Formula, Space group, Method, Result, observed
tetragonal CH3O7PrS, "P4_3, no. 78", r2SCAN+rVV10, bulk modulus −V(∂P/∂V) 46.0 GPa, -
rhombohedral K2Mg(CO3)2 (potassium magnesium carbonate), "R-3m, no. 166", "rVV10, Reuss's bound, as under hydrostatic pressure", bulk modulus B0 57 GPa, "bulk modulus 57 GPa (single crystal, synchrotron single-crystal XRD in a diamond-anvil cell)"
monoclinic Co2Mg3Sm4, "P2/m, no. 10", r²SCAN, max. spin moment in a sphere (excl. 4f moments) 1.29 Bohr magnetons, -
orthorhombic MnPd6Zn5, "Cmmm, no. 65", r²SCAN, net magnetization 0.00 Bohr magnetons per atom, -